First-principles data

crystal  symmetry  system  experimental value  functional  volume [Å³ per atom]
SnSbP  Pbam, No. 55  -  -  r²SCAN+rVV10  27.8
AlBAs₂  R3m, No. 160  at 15 gigapascals  -  r²SCAN+D3(BJ)  15.9
Bi₃SbS₃  P2₁/m, No. 11  biaxial ε_∥ = -1%, (100) plane  -  DFT-r2SCAN  31.2
Pd₄Zn  Fdd2, No. 43  -  -  DFT-r2SCAN  14.8
LiTiRhPb  F4̄3m, No. 216  -  -  AM05  16.0
Nb₂WSi₃C₆  P3m1, No. 156  -  -  DFT-r2SCAN  12.0
PdRu6Sn4  P3m1  at 9 GPa  -  MACE-MPA-0 (machine-learned potential)  16.3
LiScAgAl  F4̄3m, No. 216  -  -  MACE-MPA-0 (machine-learned potential)  17.2
C8H5F3O2  P21/c  -  -  r²SCAN+rVV10  9.7
Mg₅Se₂Te₃  I4̄m2, No. 119  -  -  PET-OMAD-S (machine-learned potential)  30.3
MnAu2Zn  Fm-3m  -  -  DFT-r2SCAN  16.0
Ag6Br5F  P3m1  -  -  r²SCAN+rVV10  25.2
Ca₄Cu₃AuGa₂  Cm, No. 8  -  -  DFT-PBEsol  20.6
Sr₈AuN₄  R3̄m, No. 166  -  -  r²SCAN+rVV10  28.1
Y₂RuPd  P4/mmm, No. 123  -  -  DFT-r2SCAN  20.4
V₄Ni₃  P6/mmm, No. 191  -  -  DFT (LDA)  11.4
KInTe  Cmcm, No. 63  -  -  MS0  37.2
CaScCo₄  F4̄3m, No. 216  -  -  DFT-r2SCAN  14.6
CuAsSe  P3̄m1, No. 164  -  CuAsSe (Pbcn): volume 21.29 Å³/atom (diffraction)  DFT-PBEsol  21.1
ZnGaAlSeTe₃  P1, No. 1  -  -  optB88-vdW  29.9
Nb2C  Pnma  -  -  r²SCAN+D4  14.0
GaAsSe  R-3m  -  -  DFT-r2SCAN  26.3
Ti₅CrIn₂  I4/mcm, No. 140  -  -  DFT-r2SCAN  18.0
CdHgS₂  I4̄2d, No. 122  -  -  PET-OMAD-S (machine-learned potential)  25.0
Ge₂In₂STe₄  P3̄m1, No. 164  -  -  r²SCAN+rVV10  27.7
LuSiO  R3̄m, No. 166  -  -  vdW-DF2  17.5
Nb₇S₈  P3m1, No. 156  -  -  DFT-r2SCAN  16.9
Al₄GaSb₅  I4̄, No. 82  -  -  PET-MAD-S 1.6 (machine-learned potential)  29.4
PNBr₂  Cmc2₁, No. 36  -  PNBr2 (Pnma): volume 26.63 Å³/atom (diffraction)  PET-MAD-S 1.6+D3(BJ) (machine-learned potential)  27.2
Cd₅S₂Se₃  R3m, No. 160  -  -  DFT (LDA)  26.0
C₁₀H₁₈N₂S₂  C2/c, No. 15  -  -  r²SCAN+rVV10  9.2
LaCuOSe  P4/nmm, No. 129  -  volume 18.19 Å³/atom (diffraction)  B3LYP  19.3